Calculated properties

[GGA-PBEsol] UNi₄Sn (space group F-43m): volume per atom = 13.9 Å3/atom
[r²SCAN+rVV10] BaSn₂ (space group P-3m1): volume per atom = 35.3 Å3/atom [experiment: volume 34.65 Å³/atom (293 K, diffraction)]
[PET-OMat-S (machine-learned potential)] Ba₂CaAu (space group Pmmn): volume per atom = 45.4 Å3/atom
[HISS] Ga2Al4N3As3 (space group Cm): volume per atom = 15.8 Å3/atom
[PBEsol0] CaPbGeO₄ (space group Fdd2): volume per atom = 14.6 Å3/atom
[r²SCAN+rVV10] RbNa₂HoI₆ (space group C2): volume per atom = 44.1 Å3/atom
[r²SCAN] Mo₂IrPt (space group Pmma): volume per atom = 14.9 Å3/atom
[r²SCAN+rVV10] BiSnTe3 (space group P-31m): volume per atom = 36.1 Å3/atom
[HSE] Ag₃AsS₄ (space group I-42m): volume per atom = 23.1 Å3/atom [experiment: Ag3AsS4 (Pmn21): volume 22.33 Å³/atom (diffraction)]
[PET-MAD-S 1.6+D3(BJ) (machine-learned potential)] LaSc₂F₃At₆ (space group Cm): volume per atom = 28.2 Å3/atom
[r²SCAN] Cu3Zn (space group I4/mmm): volume per atom = 11.9 Å3/atom
[PBE0] zircon-type NdCrO₄: volume per atom = 14.3 Å3/atom [experiment: volume 14.22 Å³/atom (diffraction)]